{"compound": "NdPSe₄", "space_group": "P1̄, triclinic", "method": "r²SCAN+rVV10", "volume [Å³/atom]": 28.1}
{"compound": "AgCuC₄N₆", "space_group": "Amm2, orthorhombic", "system": "(001) plane strained biaxially by +2%", "method": "PET-OMat-S (machine-learned potential)", "remark": "doubtful: it relaxed to a cell whose proportions differ from the given one's by over 8%", "volume [Å³/atom]": 18.4}
{"compound": "CaAg2Al5", "space_group": "Immm", "method": "DFT (r2SCAN)", "volume [Å³/atom]": 19.1}
{"compound": "silicon carbide", "space_group": "I2₁2₁2₁, orthorhombic", "method": "DFT (PBEsol)", "volume [Å³/atom]": 10.8, "experiment": "SiC (R3m): volume = 10.33 Å³/atom (diffraction)"}
{"compound": "Al₄GaBAs₆", "space_group": "Cm, monoclinic", "method": "PET-MAD-S 1.6 (machine-learned potential)", "volume [Å³/atom]": 21.3}
{"compound": "Mo₄Ti₁₂N₁₅", "space_group": "P3̄m1, trigonal", "method": "DFT (r2SCAN)", "volume [Å³/atom]": 9.8}
{"compound": "rock-salt neptunium monosulfide", "method": "DFT (PBEsol)", "volume [Å³/atom]": 19.9}
{"compound": "PtZrSc₂O", "space_group": "P4/mmm, tetragonal", "method": "DFT (r2SCAN)", "volume [Å³/atom]": 16.3}
{"compound": "Cs2KOBr", "space_group": "P4/mmm", "method": "vdW-DF3-opt1", "volume [Å³/atom]": 33.5}
{"compound": "Ti₆CN₃", "space_group": "P2₁/m, monoclinic", "method": "DFT (r2SCAN)", "volume [Å³/atom]": 11.1}
{"compound": "Pt₃NiW", "space_group": "C2/c, monoclinic", "method": "DFT (r2SCAN)", "volume [Å³/atom]": 14.4}
{"compound": "TaZrGaN₄", "space_group": "Pnma, orthorhombic", "system": "spin polarisation off", "method": "DFT (r2SCAN)", "volume [Å³/atom]": 12.2}
{"compound": "Mo₂Nb", "space_group": "P3̄m1, trigonal", "method": "DFT (r2SCAN)", "volume [Å³/atom]": 16.3}
{"compound": "Y₂CaS₃", "space_group": "P6₃/mmc, hexagonal", "method": "DFT (r2SCAN)", "volume [Å³/atom]": 21.8}
{"compound": "Al₂Au₄Y₃", "space_group": "Amm2, orthorhombic", "method": "DFT (r2SCAN)", "volume [Å³/atom]": 21.0}
{"compound": "SnRuFeTi", "space_group": "F4̄3m, cubic", "method": "DFT (r2SCAN)", "volume [Å³/atom]": 14.6}
{"compound": "nine-layer rhombohedral barium ruthenate", "system": "under uniaxial strain of +1.6% in the [0001] direction", "method": "HSE12s+SOC", "volume [Å³/atom]": 13.8, "experiment": "unstrained BaRuO3 (R-3m): volume = 13.78 Å³/atom (diffraction)"}
{"compound": "Pd₄Pt₅Ru", "space_group": "P4/mmm, tetragonal", "method": "DFT (r2SCAN)", "volume [Å³/atom]": 14.9}
{"compound": "In₄Sb₃Bi", "space_group": "P4̄3m, cubic", "method": "MACE-MPA-0 (machine-learned potential)", "volume [Å³/atom]": 36.9}
{"compound": "Al₂PtNi₂Ca", "space_group": "Cmmm, orthorhombic", "method": "DFT (r2SCAN)", "volume [Å³/atom]": 15.7}
{"compound": "LiCo(CO3)(PO4)", "space_group": "P21", "method": "r²SCAN+U", "volume [Å³/atom]": 11.3}
{"compound": "HfLa₆O₁₂", "space_group": "R3̄, rhombohedral", "method": "DFT (r2SCAN)", "volume [Å³/atom]": 16.3}
{"compound": "Pa₃MgRb₃S₈", "space_group": "R3̄m, rhombohedral", "method": "r²SCAN+rVV10", "volume [Å³/atom]": 28.6}
{"compound": "GaInCdGeN₄", "space_group": "I4̄, tetragonal", "system": "under uniaxial strain of -3% in the [100] direction", "method": "MS0", "volume [Å³/atom]": 13.1}